Computed values

Crystal & Space group & System & Method & Result & measured \\
\hline
Heusler YCu2In & Fm-3m & - & PBEsol & volume per atom 17 A^3/atom & volume 17.98 Å³/atom (diffraction) \\
strontium nickel tungstate & P2 & - & r2SCAN+U & net magnetization 0.0 μB/atom & - \\
silver perrhenate & I4_1/a & - & HSE06 & theoretical Eg 3.6 eV & - \\
ReGa4 & Im-3m & - & r2SCAN & ρ_calc 8.11 g/cm3; decomposition energy (negative if stable) -68 meV/atom; cohesive energy (E_coh) 3.92 eV per atom; DOS at EF 0.36 per eV per atom & - \\
NaGdMnF6 & P3 & - & PBE & ρ_calc 5.12 g/cm3; decomposition energy (negative if stable) 40 meV/atom; cohesive energy (E_coh) 4.90 eV per atom & - \\
fluorite-type LaH2 & Fm-3m & +3% biaxial strain in the (001) plane, other dimensions held & LDA & electronic density of states near the Fermi level (within about 0.2 eV) 0.333 states/eV per atom; mean magnitude of the group velocity on the Fermi surface 4.899 10⁵ m/s; E(ε) − E(0) 11.41 meV/atom; mean biaxial stress (tension positive) 4.106 GPa & - \\
La2PI & R-3m & - & phonons alone in r2SCAN, at 300 K & electron mean free path λ at 300 K (r2SCAN) 9.5 nm & - \\
K3AlH6 & P21/c & - & r2SCAN & ρ_calc 1.65 g/cm3; decomposition energy (negative if stable) 11 meV/atom; cohesive energy (E_coh) 2.32 eV per atom & - \\